First-principles data

[PBEsol+DMFT] tetragonal MnSrP (No. 129): coefficient of the T-linear term in the electronic heat capacity = 30.03 mJ/(mol K²)
[PBEsol+DMFT] tetragonal Nb2TaN3 (No. 123): coefficient of the T-linear term in the electronic heat capacity = 12.102 mJ/(mol K²)
[r²SCAN] monoclinic CoZr2As (No. 11): formation energy relative to the convex hull = 22 meV per atom, cohesive energy of the solid = 5.57 eV per atom, DOS at the Fermi level = 0.59 per eV per atom, unenhanced Sommerfeld coefficient γ = 5.60 mJ/(mol K²), D_calc = 7.41 g cm⁻³
[r²SCAN+rVV10] trigonal Ti3TeS5 (No. 156): formation energy relative to the convex hull = 35 meV per atom, cohesive energy of the solid = 5.03 eV per atom, DOS at the Fermi level = 0.24 per eV per atom, unenhanced Sommerfeld coefficient γ = 5.13 mJ/(mol K²), D_calc = 3.87 g cm⁻³, formation energy E_f calculated with spin–orbit coupling (SOC) = -1.398 eV per atom
[PBEsol+DMFT] cubic palladium ditelluride (PdTe2) (No. 205): coefficient of the T-linear term in the electronic heat capacity = 4.359 mJ/(mol K²); vs lab value: PdTe2 (P-3m1): Sommerfeld coefficient = 6 mJ/(mol K²) (from 0.4 to 3 K, from the normal state's heat capacity, on a single crystal)
[harmonic phonons (r²SCAN+U, with PBEsol+U's Born charges)] cubic Ti5Sr3O12 (No. 230): vibrational contribution to the entropy at T = 298 K from r2SCAN with a Hubbard U correction = 388 J/(mol K), harmonic isochoric heat capacity at 298 K from r2SCAN with a Hubbard U correction = 386 J/(mol K), min ωph(q) over cell-doubling q (r2SCAN+U, < 0 if imaginary) = 76 cm-1, r2SCAN+U top-to-bottom frequency ratio of the first phonon gap (1 if gapless) = 1.22, highest Γ-point phonon frequency without LO-TO splitting (r2SCAN+U) = 816 cm-1, lowest phonon frequency ω_min in r2SCAN+U (negative if imaginary, otherwise set to 0) = 0 cm-1
[r²SCAN+U] rhombohedral MoV2CrO6 (No. 146): 50 K vibrational entropy = 4 J/(mol K), 100 K vibrational entropy = 25 J/(mol K), 200 K vibrational entropy = 92 J/(mol K), 298 K vibrational entropy = 157 J/(mol K), 600 K vibrational entropy = 305 J/(mol K), 1000 K vibrational entropy = 426 J/(mol K)
[r²SCAN] tetragonal Cr4ZrSc (No. 119): formation energy relative to the convex hull = 157 meV per atom, cohesive energy of the solid = 3.79 eV per atom, DOS at the Fermi level = 1.08 per eV per atom, unenhanced Sommerfeld coefficient γ = 15.30 mJ/(mol K²), D_calc = 5.54 g cm⁻³
[r²SCAN] hexagonal In3PdIrTi3 (No. 174): formation energy relative to the convex hull = 12 meV per atom, cohesive energy of the solid = 4.59 eV per atom, DOS at the Fermi level = 0.54 per eV per atom, unenhanced Sommerfeld coefficient γ = 10.16 mJ/(mol K²), D_calc = 9.11 g cm⁻³, formation energy E_f calculated with spin–orbit coupling (SOC) = -0.536 eV per atom
[r²SCAN] Ni5Zn4Ga (P4/mmm): formation energy relative to the convex hull = 12 meV per atom, cohesive energy of the solid = 3.48 eV per atom, DOS at the Fermi level = 0.38 per eV per atom, unenhanced Sommerfeld coefficient γ = 8.9 mJ/(mol K²), D_calc = 8.91 g cm⁻³
[r²SCAN+rVV10] a-Hf0.62Zr0.38O0.86N0.76 (remark: a learned potential made the glass): vibrational entropy at 300 K = 2.42 k_B per atom, zero-point energy per atom = 67.9 meV per atom
[r²SCAN] VCr2Ge (Ama2): formation energy relative to the convex hull = 39 meV per atom, cohesive energy of the solid = 4.02 eV per atom, DOS at the Fermi level = 0.52 per eV per atom, unenhanced Sommerfeld coefficient γ = 4.92 mJ/(mol K²), D_calc = 7.49 g cm⁻³